AuSbSe₂ [R3̄m, rhombohedral]
functional: r2SCAN+rVV10
formation energy per atom: -0.02 eV/atom

MoCu₂O₆ [Pbcn, orthorhombic]
functional: r2SCAN+rVV10
formation energy per atom: -1.21 eV/atom

Ti₃FrO₆ [P2₁/m, monoclinic]
functional: DFT-r2SCAN
formation energy per atom: -3.08 eV/atom

CuGaC4N4 [P-43m]
functional: vdW-DF-cx
remark: doubtful: it includes the strain energy of another functional's geometry
formation energy per atom: 0.45 eV/atom

CrFe6Ge [Pm-3]
functional: DFT-r2SCAN
formation energy per atom: 0.06 eV/atom

Pd₅CoP [P4/mmm, tetragonal]
functional: DFT-r2SCAN
formation energy per atom: -0.30 eV/atom

CuLaSrSe₃ [P2₁/m, monoclinic]
functional: r2SCAN+rVV10
formation energy per atom: -1.80 eV/atom

RhNbP [P6̄2m, hexagonal]
functional: DFT-r2SCAN
formation energy per atom: -0.95 eV/atom

matlockite (PbFCl)
functional: DFT-PBEsol
formation energy per atom: -1.82 eV/atom
measured: formation enthalpy -534.7 kJ/mol (298 K)

ordered Sr₀.₅Ca₀.₅Bi₂O₄ [Cm, monoclinic]
functional: DFT (LDA)
remark: doubtful: it includes the strain energy of another functional's geometry
formation energy per atom: -2.01 eV/atom

MoW₂TaP₄ [P3m1, trigonal]
functional: SCAN
formation energy per atom: -0.55 eV/atom

Sr₄AsSe₂I [P2/m, monoclinic]
functional: r2SCAN+rVV10
formation energy per atom: -1.99 eV/atom

Ni₇Hf₂ [C2/m, monoclinic]
functional: DFT-r2SCAN
formation energy per atom: -0.43 eV/atom
measured: formation enthalpy -396.9 kJ/mol (298 K, direct synthesis calorimetry)

LiNO3 [R-3c]
functional: DFT-PBE
formation energy per atom: -0.97 eV/atom
measured: formation enthalpy -482 kJ/mol (298 K)

TmZn [Pm-3m]
functional: revPBE
formation energy per atom: -0.35 eV/atom

In₄AlP₄Bi [Imm2, orthorhombic]
functional: DFT-HSE06
formation energy per atom: -0.29 eV/atom

Ru₂LuSi₂ [I4/mmm, tetragonal]
functional: DFT-r2SCAN
formation energy per atom: -0.92 eV/atom

CsLaTe2 [R-3m]
functional: PET-MAD-S 1.6 (machine-learned potential)
formation energy per atom: -1.81 eV/atom

LuLaS₂ [R3m, rhombohedral]
functional: DFT-HSE06
remark: doubtful: it includes the strain energy of another functional's geometry
formation energy per atom: -2.16 eV/atom

Ga₂Co₄MnV [R3̄m, rhombohedral], ordered R3̄m structure with 50% unlike-atom pairs
functional: DFT-PBEsol
formation energy per atom: -0.25 eV/atom

Rb2GeCl6 [Fm-3m]
functional: r2SCAN+rVV10
formation energy per atom: -1.71 eV/atom

RhLi₂NaCl₆ [R3, rhombohedral]
functional: DFT-r2SCAN
formation energy per atom: -1.57 eV/atom

Mo₂TiS₄Te₂ [P3m1, trigonal]
functional: rev-vdW-DF2
formation energy per atom: -0.82 eV/atom

Pb₂Ca₆ON [Fm3̄m, cubic]
functional: revTPSS
formation energy per atom: -1.22 eV/atom

K3GaTe3 [P21/c]
functional: r2SCAN+rVV10
formation energy per atom: -1.04 eV/atom

Ga₃Br₅ [C2/m, monoclinic]
functional: r2SCAN+rVV10
formation energy per atom: -0.76 eV/atom

RhNiMnGe [I4̄m2, tetragonal]
functional: DFT-r2SCAN
formation energy per atom: -0.41 eV/atom

OsNF₃ [Cmcm, orthorhombic]
functional: r2SCAN+rVV10
formation energy per atom: -1.39 eV/atom

Pt₆NiTa [Fmmm, orthorhombic]
functional: DFT-r2SCAN
formation energy per atom: -0.40 eV/atom

orthorhombic iron disilicide
functional: DFT-r2SCAN
formation energy per atom: -0.29 eV/atom
measured: formation enthalpy -19.4 kcal/mol (β-lebeauite, 298 K)

In₂SrGeO₆ [I4₁/acd, tetragonal]
functional: DFT-r2SCAN
formation energy per atom: -2.16 eV/atom

Ba₅Nb₂O₁₁ [C2/c, monoclinic]
functional: DFT-r2SCAN
formation energy per atom: -2.97 eV/atom